Formula; Symmetry; System; measured; Method; Volume per atom [Å^3/atom]
triclinic C6H17SbN2O5; P-1; -; -; r²SCAN+D3(BJ); 8.5
rhombohedral Al4BAs3P2; R3m; -; -; DFT-PBEsol; 20.1
tetragonal AgPd4Ba2Ge3; P-4m2; -; -; DFT-r2SCAN; 21.4
orthorhombic Cu2RhSc6; Immm; -; -; DFT-r2SCAN; 19.5
FeSi22O44(PO4); P1; -; -; DFT-r2SCAN; 12.7
rhombohedral GaZnPdSr; R3m; -; -; DFT-r2SCAN; 22.8
orthorhombic CuNiRhHf; Pmmm; -; -; DFT-r2SCAN; 13.8
tetragonal PdNi2Ge; P4/mmm; -; -; DFT-r2SCAN; 12.3
rhombohedral BSiAsN4; R3; -; -; MACE-MPA-0 (machine-learned potential); 13.2
orthorhombic NiGe2; Cmce; no spin; -; DFT-r2SCAN; 14.8
orthorhombic ordered Zn0.25Hg0.75Te; Amm2; -; -; Stillinger-Weber (force field); 35.0
tetragonal Ni12Pd3Mn; P4/mmm; -; -; DFT-PBEsol; 11.4
tetragonal AlMg; P4/mmm; -; -; MACE-MPA-0 (machine-learned potential); 19.4
monoclinic C18H10Cl2N2O4; P21/c; at 6 GPa; C18H10Cl2N2O4 (P21/c) at ambient pressure: volume = 10.73 Å³/atom (305 K, diffraction); r²SCAN+rVV10; 8.3
B11 AuTi; -; -1.6% uniaxial strain along [001]; unstrained AuTi (Pm-3m): volume = 17.23 Å³/atom (diffraction); SCAN; 16.4
monoclinic Mn2CrBr6; C2/m; -; -; rev-vdW-DF2; 26.3